DFT results

B4CaMn (Pbam, no. 55); r²SCAN, harmonic; ratio of the lowest phonon gap's upper edge to its lower (1 if there is no gap) by r2SCAN: 1.04; zero-point energy by r2SCAN: 92.2 meV per atom; vibrational entropy at 298 K by r2SCAN: 68.4 J/(mol K)
Al7Th2 (Pbam, no. 55); DFT-r2SCAN; energy above hull: 20 meV/atom; cohesive energy: 4.48 eV/atom; states at Fermi level: 0.38 per eV per atom; unenhanced Sommerfeld coefficient: 8.10 mJ/(mol K²); density: 5.83 g/cm³; formation energy with spin-orbit coupling: -0.365 eV/atom
AlMgRh2 (P4/mmm, no. 123); DFT-r2SCAN; lowest optical phonon at the zone centre (negative if imaginary): 139.0 cm⁻¹; mean linear thermal expansion coefficient at 300 K: 9.178 10⁻⁶/K; thermal expansion coefficient across the c axis at 300 K: 9.204 10⁻⁶/K; thermal expansion coefficient along the c axis at 300 K: 9.126 10⁻⁶/K; mean Grüneisen parameter at 300 K: 1.767; heat capacity at constant pressure at 300 K: 91.28 J/(mol K)
BiMn2GaS6 (P21/m); DFT-r2SCAN; energy above hull: 42 meV/atom; cohesive energy: 3.66 eV/atom; states at Fermi level: 0.30 per eV per atom; unenhanced Sommerfeld coefficient: 7.1 mJ/(mol K²); density: 4.48 g/cm³; formation energy with spin-orbit coupling: -0.704 eV/atom
CoIn2 (P4/mmm); DFT-PBEsol; lowest optical phonon at the zone centre (negative if imaginary): 80.05 cm⁻¹; mean linear thermal expansion coefficient at 300 K: 11.65 10⁻⁶/K; thermal expansion coefficient across the c axis at 300 K: 15.10 10⁻⁶/K; thermal expansion coefficient along the c axis at 300 K: 4.750 10⁻⁶/K; mean Grüneisen parameter at 300 K: 1.663; heat capacity at constant pressure at 300 K: 74.40 J/(mol K)
Ca5O13V3 (P63/m, no. 176); harmonic phonons (r²SCAN, with PBEsol+U's Born charges); ratio of the lowest phonon gap's upper edge to its lower (1 if there is no gap) by r2SCAN: 1.06; zero-point energy by r2SCAN: 67.5 meV per atom; vibrational entropy at 298 K by r2SCAN: 445 J/(mol K); harmonic heat capacity at 298 K by r2SCAN: 399 J/(mol K)
N2TaZr (P-3m1, no. 164); PET-OMAD-S (machine-learned potential); lowest optical phonon at the zone centre (negative if imaginary): 127.4 cm⁻¹; mean linear thermal expansion coefficient at 300 K: 7.203 10⁻⁶/K; thermal expansion coefficient across the c axis at 300 K: 13.51 10⁻⁶/K; thermal expansion coefficient along the c axis at 300 K: -5.405 10⁻⁶/K; mean Grüneisen parameter at 300 K: 1.998; heat capacity at constant pressure at 300 K: 78.88 J/(mol K)
InNi3 (Pm-3m, no. 221); PBEsol+DMFT; electronic heat capacity coefficient γ: 27.004 mJ/(mol K²); vs lab value: InNi3 (P63/mmc): Sommerfeld coefficient = 51.6 mJ/(mol K²) (with the phonons' share taken from Ni₃Sn, at a low temperature, from the heat capacity, on a sintered polycrystal)